Computed values

DFT (PBEsol) predicts that In2WO6 (space group I-42m) has a compression modulus of 147 GPa.
r2SCAN meta-GGA gives Hf19Os25Ga11 (space group Fmm2) a compression modulus of 232 GPa.
r2SCAN meta-GGA gives Cs2SrPb(CO3)TeF2 (space group P-6m2) a compression modulus of 38 GPa.
r²SCAN+rVV10 predicts that the cesium yttrium zinc selenide CsYZnSe3 (space group Cmcm, orthorhombic) has a compression modulus of 29 GPa.
r2SCAN meta-GGA gives intermetallic TiCrPd6 (space group P4/mmm, tetragonal) a compression modulus of 175 GPa.
r2SCAN meta-GGA predicts that intermetallic ErAu3Al7 (space group R-3c, rhombohedral) has a compression modulus of 115 GPa.
r²SCAN+rVV10 gives the bismuth protactinium sulfide BiPaS4 (space group C2/m, monoclinic) a compression modulus of 31 GPa.
r²SCAN+rVV10 predicts that the sodium samarium sulfide NaSmS2 (space group R-3m, rhombohedral) has a compression modulus of 49 GPa.
r2SCAN meta-GGA predicts that CrMn7BeAl3B8 (space group Pmm2) has a compression modulus of 130 GPa.
r²SCAN+rVV10 gives C12H10MnN2O6 (space group C2/c) a compression modulus of 24 GPa.
r²SCAN+rVV10 predicts that Ba4ZrAs4 (space group P42/nmc) has a compression modulus of 40 GPa.
In the lab, CoF2 (P42/mnm) shows a bulk modulus of 104 GPa (at room temperature, by x-ray diffraction under pressure). LAK predicts that CoF2 (space group P42/mnm) has a compression modulus of 117 GPa.